MgCoFe4O8 (R3m) by r2SCAN+U => B/G ratio 2.39, P-wave velocity VP 7.65 km s⁻¹, speed of sound (transverse waves) 3.97 km s⁻¹, average elastic wave velocity vm 4.44 km s⁻¹, Debye temperature θD 601 K, minimum lattice thermal conductivity 1.8 W/(m·K)
La4SbSe2Te (Imma), 121Sb Mössbauer parameters by r2SCAN+rVV10 => δIS (Sb, rel. to InSb) 1.23 mm/s, quadrupolar coupling constant at the Sb nucleus 0.46 mm/s
AlFe6Ge (P4/mmm) by r2SCAN => bulk elastic modulus 159 GPa
chromium disilicide (CrSi2) (P4/mmm) by r2SCAN (remark: not the ground state) => cell volume per atom 14 Å³/atom [lab value: CrSi2 (P6422): volume = 12.02 Å³/atom (diffraction)]
RuZn (P4/nmm), 99Ru Mössbauer spectrum by r2SCAN => Ru isomer shift δ (vs. Ru metal) -0.17 mm/s, quadrupolar coupling constant at the Ru nucleus -0.10 mm/s, electric field gradient (EFG) Vzz at ruthenium nuclei -1.32 ×10²¹ V/m², η of the EFG at Ru 0.00
Ca3Ce2NpN6 (C2/m) by r2SCAN => energy above the hull (EAH) 0.0 meV/atom, crystal binding energy relative to isolated atoms 5.46 eV/atom, D_calc 6.41 g/cc, SOC-corrected formation energy -1.530 eV/atom
AlC2Hf4In (P-6m2) by r2SCAN => cell volume per atom 17 Å³/atom
silicon (Si) (C2/m) by r2SCAN => decomposition energy (negative if stable) 104 meV/atom
BaGaIrO6 (P312) by r2SCAN => ΘCW -111 K
Cr2Na3Se6U (C2/m) by r2SCAN => plasma frequency 0.41 eV, Fermi velocity vF (rms) 1.42 ×10⁵ m/s, resistivity–mean free path product (ρλ) 447 ×10⁻¹⁶ Ω m², smallest principal plasma frequency 0.33 eV, plasma frequency along the direction where it is highest 0.45 eV, figure of merit ρλ along the optimal transport axis 407 ×10⁻¹⁶ Ω m²
Cl2NNi (C2/m) by r2SCAN+U+rVV10 => Js 0.26 T
Bi2InO4F (C2/m) by TASK => hole effective mass (harmonic mean over directions) 1.475 m_0
S3Sc4 (Cmmm) by r2SCAN => Sc root mean square displacement (1D RMSD) at 298 K 0.086 Å, S root mean square displacement (1D RMSD) at 298 K 0.076 Å
Sr3CaNi2W2O12 (P1) by r2SCAN+U => n-type DOS effective mass 4.7 m_0, effective density of states at the conduction band edge at room temperature 2.5e+20 per cm³, energy separation to the next conduction band of the same spin 0.01 eV, effective mass of holes 4.7 m_0, hole density-of-states effective mass 5.1 m_0, valence band effective density of states Nv at room temperature 2.9e+20 per cm³
sodium manganese pyrophosphate (Na2MnP2O7) (P-1), (01-1)-oriented surface, outermost layer NaO, subsurface O by r2SCAN+U => change in distance of the outermost Na atoms from the slab midplane on relaxation -0.37 Å, change in distance of the outermost O atoms from the slab midplane on relaxation 0.10 Å
Fe3RhSc2 (P6_3/mmc) by r2SCAN => 3d-projected local density of states at the Fermi level per eV per scandium atom 0.38, 3d-projected local density of states at the Fermi level per eV per iron atom 0.50, 4d-projected local density of states at the Fermi level per eV per rhodium atom 0.34
Ni8Pd (I4/mmm) by r2SCAN => interband imaginary permittivity ε″ at 3 eV 9.6, interband imaginary permittivity ε″ at 5 eV 4.6
NiRhY3 (P2_1/m) by r2SCAN => optical absorption per unit volume of a small spherical particle in water between 400 and 700 nm 17 μm²/μm³, optical absorption per unit volume of a small spherical particle in water between 700 and 1350 nm 5.6 μm²/μm³
Cd5OS4 (I-4m2), indium incorporated on the cadmium sublattice (InCd), Wyckoff position 4e (0, 0, 0.22), at the chemical potential limit most favorable to the defect by r2SCAN with HSE06 band edges (remark: further charges may be stable) => formation energy E_f of the defect with charge +1 for a Fermi level at the top of the valence band -1.08 eV, formation energy E_f of the defect with charge 0 for a Fermi level at the top of the valence band 0.64 eV
B5AlN4P2 (R3), -1% biaxial strain in the (0001) plane by r2SCAN => me* 0.64 m_0
Ca4O19Ta6 (I23), n-type carriers by r2SCAN with spin–orbit coupling => Seebeck coefficient S at T = 900 K and doping concentration 1e+18 cm⁻³ -588 μV/K, Seebeck coefficient S at T = 900 K and doping concentration 1e+19 cm⁻³ -391 μV/K, Seebeck coefficient S at T = 900 K and doping concentration 1e+20 cm⁻³ -202 μV/K, Seebeck coefficient S at T = 900 K and doping concentration 1e+21 cm⁻³ -58 μV/K
CuInMg2S4 (I-42m) by PBEsol => formation enthalpy -0.9 eV/atom
Ca12PtZn6 (Im-3) by r2SCAN => reflectance at 450 nm 58 %, reflectance at 550 nm 64 %, reflectance at 633 nm 69 %, reflectance at 650 nm 70 %
AuS (C2/m) by r2SCAN+rVV10 => Au root mean square displacement (1D RMSD) at 298 K 0.116 Å, S root mean square displacement (1D RMSD) at 298 K 0.112 Å
Tl2Tb2HfS6 (C2/m) by r2SCAN+rVV10 (remark: 4f levels left out) => energy above the hull (EAH) 20 meV/atom, D_calc 6.21 g/cc, SOC-corrected formation energy -1.711 eV/atom
gallium vanadate (GaVO4) (I-4) by GAM => cell volume per atom 20 Å³/atom
AgIrPt (P4/nmm) by r2SCAN => cell volume per atom 15 Å³/atom
Sr2CaPd3As4 (P-4m2) by r2SCAN => interband imaginary permittivity ε″ at 3 eV 7.0, interband imaginary permittivity ε″ at 5 eV 6.8
IrMn2S6 (P-1) by r2SCAN+rVV10 shifted to the HSE06 gap => calculated energy difference ΔE (absorption onset minus band gap) 0.00 eV, direct absorption edge (α = 10 μm⁻¹) 1.33 eV, direct contribution to the absorption coefficient at 589 nm 29 per μm, ideal solar conversion efficiency of a 0.5 micron thick PV cell without phonon-assisted absorption 23.8 %
B3C4Sc4 (Cmmm) by r2SCAN => position of the reflectivity dip 460 nm, dip reflectance 30 %
CeSSe2 (P2_1/m), T = 600 K by r2SCAN+rVV10 => κph 0.97 W/(m·K), lattice thermal conductivity κ_pure of isotopically pure material 0.97 W/(m·K), lattice thermal conductivity κL for 100 nm grains 0.83 W/(m·K), lattice thermal diffusivity 0.62 mm²/s, heat capacity at constant volume (Cv) 1.56 MJ/(m³ K), anharmonic linewidth/frequency (heat-capacity-weighted, %) 6.9
Fe3N2 (I4/mmm) by PBEsol (remark: not the ground state) => net spin moment 0.0 μB/atom